Computed values

NbPd$_{15}$B$_{8}$ (Cm) / DFT-r2SCAN / formation enthalpy: -0.2 eV atom⁻¹
NbPd6Ga (P4/mmm) / DFT-PBEsol / formation enthalpy: -0.5 eV atom⁻¹
LaVF$_{7}$ (P2$_{1}$2$_{1}$2$_{1}$) / r2SCAN+U+rVV10 / formation enthalpy: -3.7 eV atom⁻¹
Ba$_{3}$NiRuIrO$_{9}$ (P$\bar{3}$m1) / DFT-r2SCAN / formation enthalpy: -2.0 eV atom⁻¹
C$_{14}$H$_{10}$ (P2$_{1}$) / r2SCAN+rVV10 / formation enthalpy: 0.0 eV atom⁻¹; vs experiment: formation enthalpy 110.4 kJ/mol (micro-combustion calorimetry)
KHgF$_{3}$ (Pm$\bar{3}$m) / PBEsol+SOC (remark: doubtful: it includes the strain energy of another functional's geometry) / formation enthalpy: -1.9 eV atom⁻¹
MnRuBi3P (Pm) / DFT-PBEsol (remark: not the ground state) / formation enthalpy: 0.1 eV atom⁻¹
Cr3N2 (R-3m) / DFT-r2SCAN / formation enthalpy: -0.4 eV atom⁻¹
La$_{2}$Rh$_{5}$As$_{2}$ (P4/mmm) / DFT-r2SCAN / formation enthalpy: -0.8 eV atom⁻¹
Pr$_{2}$RhB$_{10}$ (Pbam) / DFT-r2SCAN / formation enthalpy: -0.6 eV atom⁻¹
Al$_{5}$Ga (Cmmm) / MACE-MPA-0 (machine-learned potential) / formation enthalpy: 0.0 eV atom⁻¹
Nb (Im-3m) / DFT-r2SCAN / formation enthalpy: 0.0 eV atom⁻¹